DFT results

Formula & Symmetry & Case & Functional & Remark & E_form [eV per atom] & measured \\
\hline
Hf2Ni2H & No. 38 & - & DFT-r2SCAN & - & -0.45 & - \\
Gd3Ru2Si3 & No. 63 & - & DFT-r2SCAN & - & -0.83 & - \\
Rb2W4O13 & No. 57 & - & DFT-r2SCAN & - & -2.38 & - \\
FeBrCl2 & C2/m & - & r²SCAN+U & - & -0.92 & - \\
HfZr7C2N6 & Pm & - & PET-OMAD-S (machine-learned potential) & - & -1.75 & - \\
BaCd2As2 & No. 164 & - & r²SCAN+rVV10 & - & -0.79 & - \\
Hf3Ge2B4 & No. 166 & no spin & DFT-PBE & - & -0.73 & - \\
Sr2HfS4 & No. 139 & - & r²SCAN+rVV10 & - & -2.12 & - \\
cadmium thioindate (CdIn2S4) & No. 227 & - & DFT-r2SCAN & - & -0.81 & - \\
TaNbN2 & No. 44 & - & DFT-r2SCAN & - & -1.31 & - \\
Hf2TiN3 & No. 164 & - & PET-MAD-S 1.6 (machine-learned potential) & - & -1.93 & - \\
NaGaS2 & No. 15 & - & DFT-r2SCAN & - & -1.13 & - \\
Nb9Se & No. 12 & no spin & DFT-r2SCAN & - & -0.14 & - \\
Cu2SiTe3 & No. 44 & - & DFT-r2SCAN & - & -0.11 & - \\
TlCa2SbTe4 & Cmmm & - & DFT-r2SCAN & - & -1.08 & - \\
Cs4S & No. 194 & - & DFT-PBE & - & -0.58 & - \\
mercury diiodide (HgI2) & No. 33 & - & r²SCAN+rVV10 & - & -0.32 & HgI2 (tetragonal, P42/nmc): formation enthalpy -105.4 kJ/mol, or -0.3641 eV/atom (298 K) \\
B2 RuGa & No. 221 & - & DFT-PBEsol & - & -0.30 & formation enthalpy -70.8 kJ/mol (by direct synthesis calorimetry) \\
CdZnSe2 & No. 115 & - & DFT-PBE & - & -0.66 & - \\
ZrOsTe & No. 216 & - & DFT-r2SCAN & - & -0.55 & - \\
A15 V3Ge & Pm-3n & - & DFT-PBEsol & - & -0.39 & formation enthalpy -141.2 kJ/mol, or -0.3659 eV/atom (cubic, 298 K) \\
ZrIr2Si2 & No. 57 & - & DFT-r2SCAN & - & -0.92 & - \\
NbTa2VC4 & P4/mmm & - & SCAN & doubtful: it includes the strain energy of another functional's geometry & -0.54 & - \\
Ce2UO6 & No. 71 & - & r²SCAN+U & - & -3.76 & - \\